Calculated properties

formula  space group  system  functional  calculated band gap [eV]  lab value
Pb₂TiZrO₆  P4/mmm  -  r²SCAN  2.67  -
half-Heusler ScNiSb  -  at 5 GPa  LDA (VWN)  0.29  ScNiSb (F-43m) at ambient pressure: band gap 0.38 eV (Arrhenius fit of resistivity)
gallium oxyhydroxide  Cm  -  HSE  5.30  GaO(OH) (Pnma): band gap 4.9 eV (nanostructure, UV-vis absorption)
Tl₂BaTe₂O₈  R3̄m  -  GGA-PBE  2.34  -
Ag₂SiP₂  Ibam  -  HSE  0.12  -
Bi₂TeO₆  R3̄  -  r²SCAN  3.14  -
Bi₂Sn₂Ge₅Te₁₀  R3m  -  HSE  0.51  -
LaGaTeO6  P312  -  r2SCANh  5.07  -